First-principles data

Sr3P6O6N8 [P-3], p-type carriers by r2SCAN+SOC -> highest power factor over relaxation time (300 K) 9.4 ×10¹⁰ W/(m K² s), highest power factor over relaxation time (600 K) 17 ×10¹⁰ W/(m K² s), highest power factor over relaxation time (900 K) 23 ×10¹⁰ W/(m K² s)
Bi2Ba4S(001) surface [C2/m], film thickness 8.4 Å by r2SCAN+SOC -> surface ionization energy 2.86 eV
La5Y3As8 [R-3m] by r2SCAN+rVV10 -> bulk modulus 76 GPa
gallium sesquioxide [Pbcn], T = 600 K by DFT-r2SCAN -> frequency below which heat is carried in 100 nm grains (50%) 109 cm-1, frequency below which heat is carried in 100 nm grains (90%) 309 cm-1
VSrCsI6 [C2] by r2SCAN+U+rVV10 -> other spins edge below the valence band top 0.10 eV, other spins edge above the conduction band bottom 1.30 eV
Sc2MgGa [Fm-3m] by DFT-r2SCAN -> absorption of a small sphere in water (400 to 700 nm) 17 μm²/μm³, absorption of a small sphere in water (700 to 1350 nm) 3.9 μm²/μm³
Tl2FrCl3 [I4/mmm] by r2SCAN+rVV10 -> electron density of states mass 2.4 m_e, effective density of conduction states at 300 K 9.3e+19 per cm³, distance to the next conduction band 0.00 eV, hole mass 0.96 m_e, hole density of states mass 2.2 m_e, effective density of valence states at 300 K 8e+19 per cm³
PaGa2KBr8 [P2/m] by r2SCAN+rVV10 -> quadrupole coupling size (Ga) 24.7 MHz, highest NQR line (Ga) 13.2 MHz
SbPF6 [Pm] by r2SCAN+rVV10 -> elastic constant (C11) 28.0 GPa, elastic constant (C12) 5.2 GPa, elastic constant (C13) 16.9 GPa, elastic constant (C22) 27.2 GPa, elastic constant (C23) 7.3 GPa, elastic constant (C33) 52.3 GPa
Ga3In5Se7S [P3m1], (0001) biaxial strain, ε = +2.4% by GLLB-SC -> calculated band gap 0.77 eV
hcp elemental iron, (11-20) biaxial strain, ε = -1.5% by DFT-r2SCAN -> volume 9.7 Å³/atom; vs measured: unstrained Fe (Im-3m): volume 11.64 Å³/atom (10 K, diffraction)
Hf2CaO5(010) surface [P21/c] by DFT-r2SCAN -> surface energy 1.08 J/m2